First-principles data

1. SnSe<sub>0.25</sub>S<sub>0.75</sub> [Pnma], random alloy: HSE06 hybrid DFT theoretical E<sub>gap</sub> with SO coupling 1.14 eV, theoretical E<sub>g</sub>^dir 1.45 eV, theoretical band gap bowing parameter -0.08 eV [expt.: SnS0.75Se0.25 (alloy, orthorhombic, Pnma): smallest direct gap 1.2 eV (film, UV-Vis transmission)]
2. Cd<sub>0.509</sub>Zn<sub>0.491</sub>S [F-43m], random alloy: HSE06 hybrid DFT theoretical E<sub>gap</sub> with SO coupling 2.55 eV, theoretical band gap bowing parameter 0.63 eV
3. Li<sub>2</sub>TlBi [Fm-3m]: HSE06 hybrid DFT theoretical E<sub>gap</sub> with SO coupling 0.12 eV
4. AgIn<sub>12</sub>Bi<sub>6</sub> [R-3]: r2SCAN+rVV10 theoretical E<sub>gap</sub> with SO coupling 0.00 eV
5. Mg<sub>2</sub>Si<sub>0.743</sub>Sn<sub>0.257</sub> [Fm-3m], random alloy: HSE06 hybrid DFT theoretical E<sub>gap</sub> with SO coupling 0.45 eV, theoretical band gap bowing parameter -0.24 eV
6. AgAl<sub>0.1</sub>Ga<sub>0.9</sub>O<sub>2</sub> [R-3m], random alloy: HSE06 hybrid DFT theoretical E<sub>gap</sub> with SO coupling 2.10 eV, theoretical band gap bowing parameter -0.08 eV
7. La6AlTe5 [C2/m]: r2SCAN+rVV10 theoretical E<sub>gap</sub> with SO coupling 0.00 eV
8. Pb<sub>4</sub>Zr<sub>3</sub>TiO<sub>12</sub> [Pm]: HSE06 hybrid DFT theoretical E<sub>gap</sub> with SO coupling 3.66 eV
9. Nb<sub>14</sub>WAu [Cmmm]: r2SCAN meta-GGA theoretical E<sub>gap</sub> with SO coupling 0.00 eV
10. BeTe0.892Se0.108 [F-43m], random alloy: HSE06 hybrid DFT theoretical E<sub>gap</sub> with SO coupling 2.44 eV, theoretical band gap bowing parameter 0.71 eV
11. Gd2HgPb3 [Cmmm]: r2SCAN meta-GGA theoretical E<sub>gap</sub> with SO coupling 0.00 eV
12. Mg<sub>26</sub>GeSe<sub>27</sub> [F-43m]: HSEsol theoretical E<sub>gap</sub> with SO coupling 1.91 eV, D<sub>calc</sub> 3.35 g cm⁻³, ΔE vs. competing phases 50 meV atom⁻¹
13. MgIrPdSn [F-43m]: r2SCAN meta-GGA theoretical E<sub>gap</sub> with SO coupling 0.00 eV
14. In2NpF4 [P-1]: r2SCAN+rVV10 theoretical E<sub>gap</sub> with SO coupling 0.00 eV
15. Ca2TaIr3 [P63/mmc]: r2SCAN meta-GGA theoretical E<sub>gap</sub> with SO coupling 0.00 eV
16. Sc2Pt3Cu2 [C2/m]: r2SCAN meta-GGA theoretical E<sub>gap</sub> with SO coupling 0.00 eV